Reported measurements

- Sr5P3BrO12 (P63/m, Z = 2, 293 K, diffraction): conventional cell volume (lab-measured) 621.3 Å³, or 14.79 Å³ per atom
- SrRh2 (Cu2Mg type (C15), Fd-3m, Z = 8, X-ray diffraction): conventional cell volume (lab-measured) 455.6 Å³, or 18.99 Å³ per atom
- V3Se4 (C2/m, 14 atoms per cell, diffraction): conventional cell volume (lab-measured) 255.4 Å³, or 18.24 Å³ per atom
- Fe2P3H3O9 (P63/m, Z = 2, diffraction): conventional cell volume (lab-measured) 411.3 Å³, or 12.10 Å³ per atom
- BaMnFeF7 (P21/c, Z = 4, diffraction): conventional cell volume (lab-measured) 550 Å³, or 13.75 Å³ per atom
- PdO (tetragonal, P42/mmc, Z = 2, powder, secondary phase in LaFe0.475Co0.475Pd0.05O3 catalyst, XRD Rietveld refinement): conventional cell volume (lab-measured) 49.34 Å³, or 12.34 Å³ per atom
- ThPd (Pnma, Z = 4, diffraction): conventional cell volume (lab-measured) 194 Å³, or 24.25 Å³ per atom
- CuGeO3 (Pmma, Z = 2): conventional cell volume (lab-measured) 119.8 Å³, or 11.98 Å³ per atom
- Mg3B2O6 (Pnnm, Z = 2, diffraction): conventional cell volume (lab-measured) 204.3 Å³, or 9.29 Å³ per atom
- Ni3Mo2SeO11 (P-1, 34 atoms per cell, 293 K, diffraction): conventional cell volume (lab-measured) 400.6 Å³, or 11.78 Å³ per atom
- GaMo4Se8 (R3m, hexagonal axes, Z = 3, 35 K, diffraction): conventional cell volume (lab-measured) 787.5 Å³, or 20.19 Å³ per atom
- LaNi2 (C15, Fd-3m, Z = 8): conventional cell volume (lab-measured) 395.4 Å³, or 16.48 Å³ per atom
- C12H8CoN10 (C2/m, 62 atoms per cell, 293 K, diffraction): conventional cell volume (lab-measured) 757.1 Å³, or 12.21 Å³ per atom
- SrCl2(H2O)6 (trigonal, P321, 21 atoms per cell): conventional cell volume (lab-measured) 225.6 Å³, or 10.74 Å³ per atom
- NaTaN2 (R-3m, hexagonal axes, Z = 3): conventional cell volume (lab-measured) 144.4 Å³, or 12.04 Å³ per atom
- Y3Fe5O12 (garnet, Ia-3d, 160 atoms per cell, 1173 K): conventional cell volume (lab-measured) 1948 Å³, or 12.18 Å³ per atom
- Sc3TlB (Pm-3m, 5 atoms per cell, diffraction): conventional cell volume (lab-measured) 92.35 Å³, or 18.47 Å³ per atom
- PdF2 (rutile, P42/mnm, 6 atoms per cell): conventional cell volume (lab-measured) 82.15 Å³, or 13.69 Å³ per atom
- TaAs (I41md, 8 atoms per cell): conventional cell volume (lab-measured) 136.8 Å³, or 17.11 Å³ per atom
- Al2SiO5 (Pnnm, Z = 4, 295 K, diffraction): conventional cell volume (lab-measured) 342.7 Å³, or 10.71 Å³ per atom
- LiF (Fm-3m, 8 atoms per cell): conventional cell volume (lab-measured) 64.96 Å³, or 8.12 Å³ per atom
- V (Im-3m, 2 atoms per cell, diffraction): conventional cell volume (lab-measured) 27.71 Å³, or 13.85 Å³ per atom
- KBiO3 (cubic perovskite, Pm-3m, 5 atoms per cell, high-pressure synthesised): conventional cell volume (lab-measured) 75.62 Å³, or 15.12 Å³ per atom
- Nd3Ru4Ge13 (Pr3Rh4Sn13 type, Pm-3n, 40 atoms per cell): conventional cell volume (lab-measured) 742.7 Å³, or 18.57 Å³ per atom
- C12H20N14Ni (P-1, Z = 1, 173 K, diffraction): conventional cell volume (lab-measured) 417.1 Å³, or 8.87 Å³ per atom
- UH8O8 (C2/c, 68 atoms per cell, diffraction): conventional cell volume (lab-measured) 665.6 Å³, or 9.79 Å³ per atom
- Cs2NaAl3F12 (R-3m, hexagonal axes, Z = 3, diffraction): conventional cell volume (lab-measured) 780 Å³, or 14.44 Å³ per atom
- TlBa2CaCu2O7 (tetragonal Tl-1212, P4/mmm, Z = 1): conventional cell volume (lab-measured) 188.8 Å³, or 14.53 Å³ per atom
- Pr2BiN (P4/nmm, 8 atoms per cell): conventional cell volume (lab-measured) 206.9 Å³, or 25.86 Å³ per atom
- EuTe (rock salt, Fm-3m, 8 atoms per cell): conventional cell volume (lab-measured) 285.5 Å³, or 35.69 Å³ per atom
- CuAuF5 (P-1, 7 atoms per cell, diffraction): conventional cell volume (lab-measured) 96.17 Å³, or 13.74 Å³ per atom
- Gd (Im-3m, 2 atoms per cell, diffraction): conventional cell volume (lab-measured) 66.43 Å³, or 33.22 Å³ per atom